Calculated properties

Task: estimate the HSE06 hybrid DFT result for Sc2UO6 [P-31m].
Answer: computed min. direct gap 3.39 eV

Q: What does r2SCAN meta-GGA give for CaHgIn [No. 194]?
A: The D_calc is 7.65 g cm⁻³, the E_coh per atom is 2.19 eV/atom and the electronic DOS g(EF) is 0.32 per eV per atom.

Task: estimate the DFT (PBEsol) result for YCd [No. 221].
Answer: elastic modulus C44 46.32 GPa, VRH Poisson's ratio 0.303, aggregate compressional wave velocity VP 3.934 km s⁻¹, transverse elastic wave velocity in the polycrystal 2.092 km s⁻¹ and elastic-constant Debye temperature TD 237.6 K

Task: estimate the DFT (PBEsol) result for B1 NaF.
Answer: Voigt–Reuss–Hill shear modulus 32.20 GPa, Hill Young's modulus EH 79.52 GPa, elastic modulus C11 105.8 GPa, elastic modulus C12 22.10 GPa, elastic modulus C44 26.98 GPa and maximum phonon frequency at Γ (simulation cell) 285.1 cm^-1
Measurements on it find a shear modulus of 31 GPa (rocksalt), a Young's modulus of 77 GPa (cubic, 293 K, polycrystal average from single-crystal data), a C11 of 97 GPa, a C12 of 24.3 GPa (295 K) and a C44 of 28.1 GPa (rocksalt).

Task: estimate the r2SCAN+U result for Na2Ca3V2F12 [No. 12].
Answer: computed min. direct gap 2.91 eV

Task: estimate the r2SCAN, averaged at 300 K result for Li3MgCd2Sb3 [No. 44].
Answer: average effective mass of holes 0.36 mₑ

Task: estimate the r2SCAN+D4 result for LiH [No. 194].
Answer: volume per atom 9.2 A^3/atom
As measured, LiH (Fm-3m) has a volume of 8.16 Å³/atom (diffraction).

Task: estimate the PBEsol, on the structure from r2SCAN result for ZrSn2S6 [No. 12].
Answer: clamped-ion dielectric permittivity within GGA-PBEsol 7.96

Task: estimate the r2SCAN meta-GGA result for Li2IrCuZn2 [No. 164].
Answer: D_calc 8.48 g cm⁻³, E_coh per atom 3.10 eV/atom and electronic DOS g(EF) 0.29 per eV per atom

Task: estimate the DFT (PBEsol) result for a tin substitutional on bismuth (Sn(Bi)) in InBi [No. 129] (25% Sn substitution).
Answer: N(E) within ~0.4 eV of EF 0.442 states/eV per atom

Task: estimate the HSE06@PBE result for Sr2YTaO6 [No. 87].
Answer: computed Eg (direct) 5.818 eV
As measured, Sr2YTaO6 (P21/c) has an optical gap of 4.7 eV (at room temperature, from the onset of optical absorption).

Q: What does DFT (PBEsol) give for NaAs3 [No. 166]?
A: The lowest zone-center optical phonon frequency (negative if imaginary) is -84.34 cm^-1.

Task: estimate the r2SCAN meta-GGA result for CsCa(N3)Cl2 [No. 62].
Answer: volume per atom 25.8 A^3/atom

Q: What does PET-OMat-S (machine-learned potential) give for cubic Mg2Si?
A: The volume per atom is 21.5 A^3/atom.
In the lab, it shows a volume of 21.22 Å³/atom (diffraction).

Task: estimate the HSE06 hybrid DFT result for Li2W2P3Cl [No. 194].
Answer: computed bandgap 0.00 eV

Task: estimate the r2SCAN+rVV10 result for Cs3LaBr6 [C2/c].
Answer: enthalpy of formation -2.17 eV/atom

Task: estimate the r2SCAN meta-GGA result for Li2PtP [No. 160].
Answer: ρel-ph (T = 300 K, lowest-resistivity direction) 13.32 μΩ·cm

Task: estimate the r2SCAN+rVV10 result for AcOI [No. 129].
Answer: D_calc 7.35 g cm⁻³, formation energy with respect to competing phases -191 meV atom⁻¹ and E_coh per atom 5.82 eV/atom

Q: What does HSEsol give for Li2AuP [No. 15]?
A: The computed min. direct gap is 0.24 eV, the D_calc is 5.70 g cm⁻³ and the formation energy with respect to competing phases is 13 meV atom⁻¹.

Q: What does r2SCAN+U give for CsVF3 [No. 194]?
A: The D_calc is 4.77 g cm⁻³ and the formation energy with respect to competing phases is -26 meV atom⁻¹.

Q: What does PBE+D3(BJ) give for a neutral tellurium-on-antimony antisite (Te(Sb)) in Sb2Te3 [No. 166] (35-atom supercell at -1% (0001) epitaxial strain)?
A: The mean outward relaxation of the nearest neighbours around the defect is 0.038 Å and the largest atomic shift in the host crystal is 0.077 Å.

Q: What does DFT (PBEsol) give for NaBiSe2 [No. 166] (remark: without LO-TO splitting)?
A: The highest-frequency Γ mode without LO–TO splitting is 167 cm^-1.

Q: What does r2SCAN+rVV10 give for BiCo3O6 [Cmcm] (no spin)?
A: The D_calc is 7.14 g cm⁻³ and the E_coh per atom is 4.78 eV/atom.

Task: estimate the r2SCAN meta-GGA result for Co4Ni [No. 123].
Answer: enthalpy of formation 0.04 eV/atom